crystal & symmetry & system & method & remark & result & measured \\
\hline
intermetallic HfPdGa$_{2}$ & Cmcm & - & r2SCAN meta-GGA & - & closest Ga–Ga contact distance 2.52 angstrom; minimum palladium–gallium bond distance d$_{min}$ 2.52 angstrom; minimum hafnium–palladium bond distance d$_{min}$ 2.82 angstrom & - \\
lanthanum platinum copper silicide (La$_{3}$Pt$_{2}$Cu$_{2}$Si$_{4}$) & Immm & - & r2SCAN meta-GGA & - & B$_{0}$ 105 GPa & - \\
hexagonal Y$_{2}$O$_{2}$S & P$\bar{3}$m1 & Cr$_{\mathrm{Y}}$, at the defect's most favorable μ limit & r2SCAN with HSE06 band edges & - & formation energy E$_{f}$ of the defect with charge +3 for a Fermi level at the top of the valence band 1.28 eV; formation energy E$_{f}$ of the defect with charge +1 for a Fermi level at the top of the valence band 0.61 eV; formation energy E$_{f}$ of the defect with charge 0 for a Fermi level at the top of the valence band 2.10 eV; formation energy E$_{f}$ of the defect with charge -1 for a Fermi level at the top of the valence band 4.07 eV; formation energy E$_{f}$ of the defect with charge -2 for a Fermi level at the top of the valence band 8.06 eV & - \\
ordered Sr$_{0.5}$Ca$_{3.5}$Mn$_{3}$TiO$_{12}$ & Amm2 & - & r2SCAN+U & - & density of states effective mass for electrons 0.98 m₀; N$_{C}$ (300 K) 2.5e+19 cm^-3; splitting between the lowest CB and the next like-spin CB 0.06 eV; m$_{h}$ 1.8 m₀; valence band DOS mass 3.6 m₀; N$_{V}$ (300 K) 1.7e+20 cm^-3 & - \\
intermetallic BaIn$_{3}$Bi$_{4}$ & C2/m & - & r2SCAN+rVV10 & - & shear modulus 8.1 GPa; elastic modulus (E) 22.9 GPa; Poisson's coefficient ν 0.40; ρ$_{calc}$ 8.39 g/cm3; bulk modulus under hydrostatic loading 39.2 GPa; A^U 1.1 & - \\
intermetallic MgAg$_{3}$Au$_{2}$ & R32 & - & r2SCAN meta-GGA & - & DOS(E$_{F}$) 0.27 per eV per atom & - \\
intermetallic SrScPt$_{2}$In & I$\bar{4}$m2 & - & r2SCAN meta-GGA & - & magnitude of C$_{Q}$(Sc) 11.4 MHz; frequency of the uppermost Sc NQR line 2.45 MHz; principal EFG component V$_{zz}$ at the In site 4.73 ×10²¹ V/m²; asymmetry parameter η of the In EFG tensor 0.00; magnitude of C$_{Q}$(In) 88.2 MHz; frequency of the uppermost In NQR line 14.7 MHz & - \\
BiBaSbO$_{6}$ & P312 & using the BaBiAsO$_{6}$ cell parameters & DFT (PBEsol) & - & calculated band gap E$_{g}$ 2.27 eV & - \\
intermetallic YCu$_{11}$Zn & P$\bar{1}$ & neutral V$_{\mathrm{Cu}}$ (next to 8 Cu and 2 Zn), calculated in a cell of 26 atoms & DFT (PBEsol) & - & density of states within about 0.4 eV of the Fermi energy 0.382 states/eV per atom & - \\
LaOI & P4/nmm & - & rev-vdW-DF2 & - & total magnetic moment per atom 0.00 Bohr magnetons per atom & - \\
cesium thallium actinium bromide (Cs$_{2}$TlAcBr$_{6}$) & P2$_{1}$/c & - & r2SCAN+rVV10 & - & 5p orbital population per Cs atom (occupied states) 6.0; centre of gravity of the occupied Cs 5p states with respect to the top of the valence band -6.94 eV; 6s orbital population per Tl atom (occupied states) 1.9; centre of gravity of the occupied Tl 6s states with respect to the top of the valence band -3.21 eV; 6p orbital population per Tl atom (occupied states) 0.8; 6d orbital population per Ac atom (occupied states) 1.7 & - \\
zinc chromium vanadium oxide (Zn$_{2}$CrV$_{3}$O$_{8}$) & R$\bar{3}$ & - & r2SCAN+U & - & B$_{0}$ 191 GPa & - \\
intermetallic AuSn & P2$_{1}$/m & - & r2SCAN meta-GGA & - & formation energy -0.10 eV atom⁻¹ & AuSn (hexagonal, P63/mmc): formation enthalpy -30.5 kJ/mol (298 K) \\
La2Si4CN6 & Pnma & - & r2SCAN meta-GGA & - & ρ$_{calc}$ 5.00 g/cm3 & - \\
EuPS$_{3}$ & P2$_{1}$/c & - & r2SCAN meta-GGA & - & density of states effective mass for electrons 1.1 m₀; N$_{C}$ (300 K) 2.7e+19 cm^-3; splitting between the lowest CB and the next like-spin CB 0.08 eV; exchange splitting between the conduction band minima of the two spin channels 0.11 eV; valence band DOS mass 44 m₀; N$_{V}$ (300 K) 7.3e+21 cm^-3 & - \\
titanium palladium nitride (Ti$_{4}$PdN$_{2}$) & Cmcm & - & r2SCAN meta-GGA & - & CIELAB lightness L* 76; a* 2; b* value 2; chroma C* 3 & - \\
alpha-B$_{6}$O & - & Cl$_{\mathrm{O}}$ & HSE06 hybrid DFT & - & (0/+) thermodynamic transition level above the valence band edge 2.70 eV; (0/+) thermodynamic transition level below the conduction band edge 0.11 eV & - \\
calcium chromium fluoride (CaCrF$_{4}$) & I4/mcm & - & r2SCAN+U & - & calculated min. direct gap 3.08 eV & - \\
lanthanum platinum silicide (LaPtSi$_{2}$) & Cmcm & - & r2SCAN meta-GGA & - & formation energy -1.10 eV atom⁻¹ & - \\
ordered WGe$_{0.2}$Si$_{1.8}$ & I4mm & - & LAK & - & density of states within about 0.4 eV of the Fermi energy 0.098 states/eV per atom & - \\
calcium ruthenium oxide (Ca$_{2}$RuO$_{4}$) & Pbca & - & r2SCAN meta-GGA & - & average volume per atom 12.7 A^3/atom & volume 12.69 Å³/atom (diffraction) \\
LiScBaSSe$_{2}$ & Cmcm & +2% isotropic strain within the (100) plane & DFT (PBEsol) & - & min. optical phonon freq. at Γ (imag. as negative) 62.65 1/cm; average high-frequency dielectric constant 7.207; directionally averaged long-wavelength refractive index 2.684 & - \\
barium copper uranium sulfide (Ba₂Cu₂US₅) & C2/m & for T = 300 K & r2SCAN meta-GGA & - & κ$_{lat}$ (a axis) 1.8 W/mK; lattice thermal conductivity along the b axis 2.9 W/mK; κ$_{L}$,c 2.0 W/mK & - \\
tetragonal PZT 50/50 (100) [perovskite (110)] grown on orthorhombic indium(I) bromide (110) & - & - & r2SCAN+rVV10 & - & shortest interatomic distance across the interface 2.18 angstrom & - \\
BeHgTe₄Zn₂ & P4̄m2 & - & SevenNet-l3i5 (machine-learned potential) & without LO-TO splitting & ω$_{max}$(Γ) 401 1/cm & - \\
Ba3SiCl2 & Immm & - & PET-OMAD-S+D3(BJ) (machine-learned potential) & - & isotropic shear modulus μ (Hill approximation) 14.53 GPa; Young's modulus (Voigt–Reuss–Hill average) 36.48 GPa; VRH Poisson's ratio 0.255; longitudinal sound speed in the polycrystalline material 3.186 km/s; polycrystalline transverse sound velocity 1.827 km/s; elastic Debye temperature θ$_{D}$ 189.4 K & - \\
Gd$_{2}$Rb$_{2}$Sb$_{2}$Se$_{9}$ & C2/m & - & r2SCAN+rVV10 & - & maximum on-site magnetic moment 7.00 μ_B; net magnetization 0.00 T; energy of the lowest non-ferromagnetic order relative to the ferromagnetic state -1 meV per magnetic atom & - \\
C$_{8}$H$_{3}$Cl$_{2}$FN$_{2}$ & P2$_{1}$/c & - & r2SCAN+rVV10 & - & ⟨q$_{Bader}$⟩(C) 0.40 e; ⟨q$_{Bader}$⟩(H) 0.12 e; ⟨q$_{Bader}$⟩(N) -1.26 e; ⟨q$_{Bader}$⟩(Cl) -0.18 e; ⟨q$_{Bader}$⟩(F) -0.69 e & - \\
silver mercury iodide (Ag$_{2}$HgI$_{4}$) & P$\bar{4}$2m & - & r2SCAN+rVV10 & - & B/G 3.90; longitudinal wave velocity 2.09 km/s; shear wave velocity 0.92 km/s; Debye velocity 1.03 km/s; Debye characteristic temperature 93 K; lower limit of lattice thermal conductivity 0.20 W/mK & Ag2HgI4 (I-4): Debye temperature 82 K (from elastic constants, longitudinal and transverse sound velocities) \\
intermetallic LaAl$_{11}$ & I4$_{1}$/amd & - & r2SCAN meta-GGA & - & ω$_{p}$ 5.25 eV; square root of the mean-square Fermi velocity 6.54 ×10⁵ m/s; bulk resistivity × electron mean free path 13.0 ×10⁻¹⁶ Ω m²; minimum unscreened plasma frequency 4.95 eV; highest plasma frequency ω$_{p}$ in any direction 5.79 eV; ρ × λ (best axis) 10.9 ×10⁻¹⁶ Ω m² & - \\
PdCuTeO$_{6}$ & C2/c & temperature: 600 K & r2SCAN meta-GGA & - & median mean free path of heat carriers 16 nm; median group velocity of heat-carrying phonons 3.2 km/s; median phonon scattering time for heat-carrying modes 5.0 ps & - \\
KLiPO$_{3}$F·H$_{2}$O & P2$_{1}$/c & - & r2SCAN meta-GGA & - & rms vibrational amplitude of K in the a direction at 298 K 0.147 angstrom; root mean square displacement (RMSD) of K along the crystallographic b axis at 298 K 0.143 angstrom; root mean square atomic displacement (K, ∥ c, 298 K) 0.141 angstrom; rms vibrational amplitude of Li in the a direction at 298 K 0.127 angstrom; root mean square displacement (RMSD) of Li along the crystallographic b axis at 298 K 0.132 angstrom; root mean square atomic displacement (Li, ∥ c, 298 K) 0.126 angstrom & - \\